[LAK] layered LiCoO2 [R-3m]: polycrystalline shear modulus G = 96.7 GPa, tensile modulus (isotropic) = 241 GPa, ν (polycrystalline) = 0.247, elastic modulus C11 = 394 GPa, elastic modulus C12 = 99.0 GPa, elastic modulus C13 = 64.8 GPa; vs measured: shear modulus = 80 GPa (pulse-echo ultrasound), Young's modulus = 198 GPa (pulse-echo ultrasound), Poisson's ratio = 0.24 (pulse-echo ultrasound)